Crystal & Space group & Case & lab value & Functional & Result \\
\hline
orthorhombic Tl₂PbNiF₆ & Pmmn, #59 & - & - & r2SCAN+U & DOS effective mass m_d* of the conduction band 1.9 m0; conduction-band effective DOS at 300 K 6.4e+19 cm^-3; energy offset of the next same-spin conduction band 0.00 eV; effective mass (holes) 1.9 m0; hole density-of-states effective mass 2.0 m0; valence band effective density of states N_v at 300 K 7e+19 cm^-3 \\
Zr5CuIn3 & P-62m & - & - & r2SCAN & magnetic moment 0.00 μB/atom \\
Zr2NiAl3 & R-3m & (10-11) surface, no spin & - & PBEsol & surface formation energy 1.91 J m-2 \\
monoclinic BaMg₂Si₂O₇ & C2/c, #15 & - & volume 13.19 Å³/atom (diffraction) & r2SCAN & atomic volume 13.2 Å³/atom \\
triclinic CoSnCl₅F & P1, #1 & - & - & r2SCAN & atomic volume 21.5 Å³/atom \\
Th2Tc2CoNiSi4 & Ibam & - & - & r2SCAN & mean formation energy of a set of vacancies 2.38 eV \\
SrCaAu2Ga2 & P-3m1 & +1.5% uniaxial strain along [1-100], other dimensions held & - & r2SCAN & lowest zone-center optical phonon frequency (negative if imaginary) 56.37 cm-1 \\
BaI2·2H2O & C2/c & - & - & r2SCAN & dimensionless Fröhlich coupling strength for electrons 3.03; electron-polaron binding energy E_b 58 meV; electron-polaron mass m_pol 0.57 m0; dimensionless Fröhlich hole–phonon coupling constant 6.94; mean longitudinal optical phonon energy 18 meV \\
monoclinic PdAsTe₄ & P2/m, #10 & - & - & r2SCAN+rVV10 & number of electrons in occupied 4d states per Pd atom 9.1; E_F-referenced center of mass of the occupied Pd 4d partial DOS -3.85 eV; number of electrons in occupied 4s states per As atom 1.8; E_F-referenced center of mass of the occupied As 4s partial DOS -10.95 eV; number of electrons in occupied 4p states per As atom 3.1; E_F-referenced center of mass of the occupied As 4p partial DOS -4.35 eV \\
gamma′-Cu₃Al & - & - & - & r2SCAN & dimensionless electron–phonon coupling (EPC) strength λ 0.28; proportion of the total e-ph coupling strength λ carried by the three lowest-lying branches 29 %; critical temperature for superconductivity 0.00 K; T_c^aniso 0.00 K; phonon-enhanced Sommerfeld coefficient 3.7 mJ/(K² mol of formula units); density of states at the Fermi level for both spins 0.31 per eV per atom \\
LiNbO3-type magnesium titanium trioxide & R3c, #161 & hole carriers & - & HSE06 + spin-orbit coupling & highest power factor normalised by the relaxation time at 300 K 15 ×10¹⁰ W/(m K² s); highest power factor normalised by the relaxation time at 600 K 34 ×10¹⁰ W/(m K² s); highest power factor normalised by the relaxation time at 900 K 40 ×10¹⁰ W/(m K² s) \\
hexagonal La₃(TeO₆)(BO₃) & P6₃, #173 & T/K = 600 & - & r2SCAN & median mean free path of heat-carrying phonons 13 nm; median velocity of the phonons responsible for heat conduction 2.6 km s⁻¹; κ-weighted median phonon relaxation time 4.6 ps \\
tetragonal BaPd₂Bi₂ & I4/mmm, #139 & - & - & r2SCAN+rVV10 & magnitude of C_Q(Pd) 14.0 MHz; Pd NQR frequency ν_NQR (highest line) 4.19 MHz; V_zz(Bi) 44.3 ×10²¹ V/m²; asymmetry parameter of the electric field gradient at Bi 0.00; magnitude of C_Q(Bi) 452 MHz; Bi NQR frequency ν_NQR (highest line) 75.3 MHz \\
Ca2ZnSb2 & Cmc21 & holes & - & HSE06 + spin-orbit coupling & maximum PF/τ at 300 K with a Seebeck coefficient of at least 100 μV/K in magnitude 2.7 ×10¹⁰ W/(m K² s) \\
orthorhombic CsPt₂Te₃ & Pmmn, #59 & - & - & HSE06 & calculated band-gap energy 0.00 eV \\
CaMgO2 & Pmmn & - & - & GW (G0W0@r2SCAN) & calculated band-gap energy 7.00 eV \\
monoclinic Sc₂Ge₂S₇ & C2/m, #12 & - & - & HSEsol & calculated direct gap E_g,dir 1.914 eV \\
monoclinic K₂YUTe₄ & P2/m, #10 & - & - & r2SCAN+rVV10 & mean Bader charge on potassium atoms 0.79 e; mean Bader charge on yttrium atoms 1.88 e; mean Bader charge on uranium atoms 1.72 e; mean Bader charge on tellurium atoms -1.30 e \\
monoclinic Zr₄N₅ & C2/m, #12 & - & - & r2SCAN & atomic volume 14.2 Å³/atom \\
Cr5NiTe8 & P2/m & -0.5% biaxial strain in the (001) plane & - & PBEsol & maximum first-shell Ni–neighbour separation r_max 2.951 Å; relative change in the (001) interplanar spacing 0.498 % \\
monoclinic Zn₂MoO₄(TeO₃) & P2₁, #4 & - & - & BEEF-vdW & heat of formation -1.57 eV/atom \\
trigonal SrH₂S₂ & P-3m1, #164 & - & - & rev-vdW-DF2 & heat of formation -1.01 eV/atom \\
columbite-type zinc metavanadate & - & - & ZnV2O6 (monoclinic ambient phase, C2/m): bulk modulus 129 GPa (300 K, high-pressure synchrotron powder XRD) & r2SCAN & dE_g/dP -1.5 meV/GPa; calculated band-gap deformation potential dE_g/d ln V 0.24 eV; calculated V(∂E_g^dir/∂V) 0.27 eV; modulus of hydrostatic compression 159 GPa \\
V4AgGaC2 & P-6m2 & (11-20) surface, 5.8 Å film & - & PBEsol & density of electronic states g(E) within roughly 0.2 eV on either side of the Fermi level 0.789 states/eV per atom \\